Calculated properties

When C3H3N7O3 [P-1] (-1.6% biaxial strain in the (100) plane) is calculated with PET-MAD-S 1.6+D3(BJ) (machine-learned potential), the average volume per atom is 10.5 Å^3/atom. When unstrained C3H3N7O3 (P-1) is measured, the volume is 10.86 Å³/atom (150 K, diffraction).
We ran r2SCAN+rVV10 on MgPNS2 [I-4] and found that its average volume per atom is 19.2 Å^3/atom.
When WMo2O6 [P42/mnm] is calculated with r2SCAN+U, the average volume per atom is 11.9 Å^3/atom.
We ran r²SCAN on MoRu2Ni [P4/mmm] (-0.8% uniaxial strain along [100]) and found that its average volume per atom is 13.2 Å^3/atom.
We ran r²SCAN on Ca2Au3Ga6 [P-62m] and found that its average volume per atom is 20.1 Å^3/atom.
We ran r2SCAN+D3(BJ) on K4ZnSb2 [R-3m] and found that its average volume per atom is 41.6 Å^3/atom.
When CuGaAl [P4/nmm] is calculated with r2SCAN+SOC, the average volume per atom is 15.7 Å^3/atom.
We ran vdW-DF2 on Sr3Zn2O5 [Immm] and found that its average volume per atom is 15.7 Å^3/atom.
We ran r²SCAN on Sc3Se4 [R-3m] and found that its average volume per atom is 23.6 Å^3/atom.
We ran WC on wurtzite GaP (at 2 GPa) and found that its average volume per atom is 20.0 Å^3/atom. When GaP (F-43m) at ambient pressure is measured, the volume is 20.24 Å³/atom (diffraction).
When GaBP2 [P-4m2] (+0.8% uniaxial strain along [100]) is calculated with r²SCAN, the average volume per atom is 15.7 Å^3/atom.
When CsRbCuF6 [C2] is calculated with r²SCAN, the average volume per atom is 21.8 Å^3/atom.
When Mg2(Se2O5)(SeO3) [P-1] is calculated with r²SCAN, the average volume per atom is 13.1 Å^3/atom.
When Y2Ni9Ga [Cmmm] is calculated with r²SCAN, the average volume per atom is 13.5 Å^3/atom.
When KScCu2P2 [P-3m1] is calculated with r²SCAN, the average volume per atom is 18.8 Å^3/atom.
When ScPdGa [P-62m] is calculated with BEEF-vdW, the average volume per atom is 17.7 Å^3/atom.
We ran r²SCAN on MnGeO [Pmn21] and found that its average volume per atom is 13.7 Å^3/atom.
We ran GGA-PBEsol on HgZn2CdSSe3 [Cm] (-1.5% biaxial strain in the (001) plane) and found that its average volume per atom is 24.0 Å^3/atom.
We ran r²SCAN on La2YRh2 [P4/mbm] and found that its average volume per atom is 25.2 Å^3/atom.
When In2Al4N3As3 [P3m1] is calculated with GGA-PBEsol, the average volume per atom is 17.8 Å^3/atom.
We ran rev-vdW-DF2 on ZnSc2Se4 [R3m] and found that its average volume per atom is 25.4 Å^3/atom.
We ran r²SCAN on NbO [Pm-3m] (at 2.5 GPa) and found that its average volume per atom is 12.4 Å^3/atom. Experimentally, NbO (Pm-3m) at ambient pressure has a volume of 12.44 Å³/atom (diffraction).
We ran r²SCAN on BaNi2Sb2 [C2/m] and found that its average volume per atom is 23.2 Å^3/atom.
When ordered InP0.4As0.4Sb0.2 [Cm] (+0.8% uniaxial strain along [100]) is calculated with HISS+SOC, the average volume per atom is 28.0 Å^3/atom.